Experimental results

Ta3P (P42/n, Z = 8, diffraction) by measurement -> conventional cell volume 516.9 Å³
Ge5Sb2Te8 (trigonal, P-3m1, Z = 1) by measurement -> conventional cell volume 424.6 Å³
C9H6O3W (P21/m, 38 atoms per cell, 208 K, diffraction) by measurement -> conventional cell volume 446.9 Å³
Ti3AlC2 (MAX phase, P63/mmc, Z = 2) by measurement -> conventional cell volume 151.6 Å³
LuRh4B4 (CeCo4B4 type, P42/nmc, 18 atoms per cell) by measurement -> conventional cell volume 206.2 Å³
H2C3I2N2 (P41212, 72 atoms per cell, 296 K, diffraction) by measurement -> conventional cell volume 1341 Å³
Ni2SbTe2 (P63/mmc, 10 atoms per cell, diffraction) by measurement -> conventional cell volume 206.3 Å³
SnS2 (hexagonal, P-3m1, 3 atoms per cell, single crystal, halogen-free vapor transport, slightly sulfur deficient, X-ray diffraction) by measurement -> conventional cell volume 68.16 Å³
BaZn (CsCl type, Pm-3m, Z = 1) by measurement -> conventional cell volume 68.42 Å³
CdTe (sphalerite, F-43m, 8 atoms per cell, 298 K) by measurement -> conventional cell volume 271.7 Å³
BaCo2(PO4)2 (R-3, hexagonal axes, Z = 3, 298 K) by measurement -> conventional cell volume 474 Å³
Sb2Au (Fm-3m, 12 atoms per cell, diffraction) by measurement -> conventional cell volume 294.9 Å³
LiF (Fm-3m, Z = 4) by measurement -> conventional cell volume 64 Å³
TiSO5 (Pnma, 28 atoms per cell, 298 K, diffraction) by measurement -> conventional cell volume 362.6 Å³
Cu2O (cuprite, Pn-3m, 6 atoms per cell) by measurement -> conventional cell volume 78.4 Å³
Pb2Cl2CO3 (phosgenite, P4/mbm, Z = 4) by measurement -> conventional cell volume 590.2 Å³
SrHBr (PbFCl type, P4/nmm, 6 atoms per cell) by measurement -> conventional cell volume 131.2 Å³
LaCoO3 (R-3c, hexagonal axes, 30 atoms per cell, 293 K, powder X-ray diffraction) by measurement -> conventional cell volume 336 Å³
Nb3Sn (Pm-3n, Z = 2, diffraction) by measurement -> conventional cell volume 146.6 Å³
Bi3Te2S (P-3m1, 12 atoms per cell, X-ray diffraction) by measurement -> conventional cell volume 378 Å³
NbBiTe2O8 (Pbca, Z = 8, 293 K, diffraction) by measurement -> conventional cell volume 1423 Å³
Na2H14C4S4O9 (Pc, 66 atoms per cell, 150 K, diffraction) by measurement -> conventional cell volume 699.6 Å³
CaC4O11N3H9Cl2 (P-1, Z = 2, 296 K, diffraction) by measurement -> conventional cell volume 655.2 Å³
LaOCl (PbFCl type, P4/nmm, 6 atoms per cell) by measurement -> conventional cell volume 116.8 Å³
C8H8O3 (P-1, 38 atoms per cell, 120 K, diffraction) by measurement -> conventional cell volume 362.8 Å³
Zn2TiO4 (cubic spinel, Fd-3m, 56 atoms per cell, ceramic, as sintered, X-ray diffraction) by measurement -> conventional cell volume 607.6 Å³
C3H3ON (P21/c, Z = 8, 298 K, diffraction) by measurement -> conventional cell volume 641.8 Å³
H4C3N2 (Pna21, Z = 8, 100 K, diffraction) by measurement -> conventional cell volume 608.1 Å³
MoCo3 (κ, MgCd3 type, P63/mmc, Z = 2) by measurement -> conventional cell volume 93.88 Å³
CsVBr3 (CsNiCl3 type, P63/mmc, Z = 2) by measurement -> conventional cell volume 312.8 Å³
NaAg3S2 (Fd-3m, 96 atoms per cell, polycrystal, 300 K, powder X-ray diffraction) by measurement -> conventional cell volume 1888 Å³
Ca3Fe2(SiO4)3 (andradite, Ia-3d, 160 atoms per cell) by measurement -> conventional cell volume 1749 Å³